At the r²SCAN level, rhombohedral BaSrRu₂O₈ (space group R3̄) shows a bulk modulus K of 45 GPa. According to r²SCAN, monoclinic Sc₄RhPt₅ (space group C2/m) has a bulk modulus K of 167 GPa. At the GGA-PBEsol level, tetragonal Y₂HfIn₃ (space group P4/mmm) shows a bulk modulus K of 76 GPa. According to r²SCAN, tetragonal Y₂Cu₂Ag (space group P4/mbm) has a bulk modulus K of 76 GPa. At the PET-MAD-S 1.6+D3(BJ) (machine-learned potential) level, monoclinic MgZn₂CdTe₂Se₂ (space group Pm) shows a bulk modulus K of 49 GPa. At the r2SCAN+rVV10 level, rhombohedral InGeTe₂ (space group R3̄m) shows a bulk modulus K of 53 GPa. At the r²SCAN level, tetragonal SrCoIrAs₂ (space group I4̄m2) shows a bulk modulus K of 77 GPa. According to r2SCAN+U, Mn2ZrGe4O12 (space group P4/nbm) has a bulk modulus K of 142 GPa. At the r²SCAN level, monoclinic PdGeO₄ (space group P2₁/c) shows a bulk modulus K of 223 GPa. At the r2SCAN+rVV10 level, orthorhombic Ba₂MnZrTe₅ (space group Cmc2₁) shows a bulk modulus K of 33 GPa. According to r2SCAN+rVV10, orthorhombic SbN₂F₅ (space group Immm) has a bulk modulus K of 17 GPa. According to EAM (force field), Ni4Ag (space group R-3m) has a bulk modulus K of 125 GPa. According to r²SCAN, orthorhombic La₃Ni₂Cu₂Si₄ (space group Immm) has a bulk modulus K of 103 GPa. At the r2SCAN+rVV10 level, Ba4RhPd (space group C2/c) shows a bulk modulus K of 12 GPa. According to r2SCAN+rVV10, tetragonal Mg₄TcIn₈Sn₃As₁₆ (space group I4̄m2) has a bulk modulus K of 59 GPa. At the r²SCAN level, V6Mo (space group R-3) shows a bulk modulus K of 205 GPa. At the r²SCAN level, tetragonal Y₄ScAg₅ (space group P4/mmm) shows a bulk modulus K of 75 GPa. According to r²SCAN, tetragonal MgMn₂Pd₉ (space group P4/mmm) has a bulk modulus K of 154 GPa. At the r2SCAN+rVV10 level, orthorhombic Rb₂PtAs₂ (space group Cmcm) shows a bulk modulus K of 24 GPa. According to RPBE, hP12-WB₂ has a bulk modulus K of 312 GPa. In the lab, it shows a bulk modulus of 349 GPa (powder, ultrasonic). At the r2SCAN+U level, triclinic Ca₂Cr₃O₈ (space group P1̄) shows a bulk modulus K of 142 GPa. At the r2SCAN+U level, Sr2LaWO6 (space group C2/m) shows a bulk modulus K of 132 GPa. According to PET-OMat-S (machine-learned potential), ScNiCu (space group Imma) has a bulk modulus K of 119 GPa. At the HSE06 level, rock-salt LaN (space group Fm-3m) shows a bulk modulus K of 135 GPa. Measurements on it find a bulk modulus of 135 GPa (rocksalt (B1), powder, 300 K, high-pressure XRD).